Computed values

| crystal | space group | system | experiment | theory | remark | result |
|---|---|---|---|---|---|---|
| monoclinic Y4Au2In5 | P2/m, No. 10 | - | - | DFT (r2SCAN) | - | mean Bader charge (Y) 1.63 e; mean Bader charge (Au) -1.53 e; mean Bader charge (In) -0.69 e |
| tetragonal Zr4CrBi2 | I4/mcm, No. 140 | - | - | DFT (r2SCAN) | - | electrons per atom (filled shells, Zr 4d) 3.0; band centre from the Fermi level (filled shells, Zr 4d) -1.56 eV; electrons per atom (filled shells, Cr 3d) 5.0; band centre from the Fermi level (filled shells, Cr 3d) -1.60 eV; electrons per atom (filled shells, Bi 6s) 1.7; band centre from the Fermi level (filled shells, Bi 6s) -10.88 eV |
| monoclinic IrBr3Cl | Cc, No. 9 | - | - | r²SCAN+rVV10 | - | plasma frequency 0.45 eV; rms Fermi velocity 0.80 ×10⁵ m/s; resistivity times mean free path 236 ×10⁻¹⁶ Ω m²; lowest plasma frequency 0.36 eV; highest plasma frequency 0.55 eV; resistivity times mean free path along best axis 197 ×10⁻¹⁶ Ω m² |
| Cu2AuPSe4 | I-42m | - | - | hybrid DFT (HSE06) | - | calculated least direct gap 0.74 eV; calculated band gap with spin-orbit coupling 0.70 eV; calculated least direct gap with spin-orbit coupling 0.70 eV |
| orthorhombic NiCuAu2 | Cmmm, No. 65 | - | - | DFT (r2SCAN) | - | resistivity times mean free path along worst axis 23.0 ×10⁻¹⁶ Ω m² |
| orthorhombic SbNS2Cl6 | Immm, No. 71 | at 1 GPa | - | PBEsol+D3 | - | lowest optical phonon at the zone centre (negative if imaginary) -26.45 cm⁻¹ |
| tetragonal CoCuGa2 | I-4m2, No. 119 | - | - | DFT (r2SCAN) | without LO-TO splitting | highest zone-center phonon frequency 238 cm-1 |
| film of orthorhombic WTe2(001) on cubic Nb3Ge(111) | - | - | - | r²SCAN+rVV10 | - | work of separation 1.86 J/m²; shortest distance across 2.74 Å; contact potential 1.01 eV |
| NbZn2Ga | P4/mmm | - | - | DFT-PBEsol | - | elastic constant C13 88.04 GPa; elastic constant C33 239.7 GPa; elastic constant C44 97.13 GPa; Poisson's ratio (Hill average) 0.242; longitudinal speed of sound in a polycrystal 5.616 km/s; transverse speed of sound in a polycrystal 3.275 km/s |
| tetragonal Ti3Al | I4/mmm, No. 139 | - | Ti3Al (P63/mmc): formation enthalpy -100 kJ/mol, or -0.26 eV/atom | DFT (r2SCAN) | - | formation energy -0.3 eV/atom |
| hexagonal MgNb3S6 | P6_322, No. 182 | - | - | DFT (r2SCAN) | - | plasma frequency 2.37 eV; rms Fermi velocity 3.45 ×10⁵ m/s; resistivity times mean free path 30.7 ×10⁻¹⁶ Ω m²; lowest plasma frequency 1.37 eV; highest plasma frequency 2.74 eV; resistivity times mean free path along best axis 23.4 ×10⁻¹⁶ Ω m² |
| NaS2 | I-42d | - | - | DFT (r2SCAN) | - | net magnetic moment 0.0 μB/atom |
| 2H-WSe2 | - | electron trapped by its own lattice distortion | - | r²SCAN+rVV10 | no self-trapped carrier was found | trapping energy 0.00 eV |
| Mg2C3 | Pnnm | - | - | DFT (r2SCAN) | - | electron density of states mass 0.92 m_e; effective density of conduction states at 300 K 2.2e+19 per cm³; distance to the next conduction band 0.00 eV; hole mass 1.2 m_e; hole density of states mass 2.9 m_e; effective density of valence states at 300 K 1.2e+20 per cm³ |
| cubic LiZrRhSn | F-43m, No. 216 | substitutional Ni impurity at the Rh site, on 1 of 8 sublattice sites | - | r²SCAN+rVV10 | - | net spin moment of the cell 1 μB; largest spin moment on one atom 0.153 μB |
| triclinic C6H20Br2N2O2 | P-1, No. 2 | - | - | r²SCAN+rVV10 | - | bulk over shear modulus 2.21; longitudinal sound speed 3.80 km/s; transverse sound speed 2.02 km/s; mean sound speed 2.26 km/s; Debye temperature 326 K; minimum lattice thermal conductivity 1.0 W/(m K) |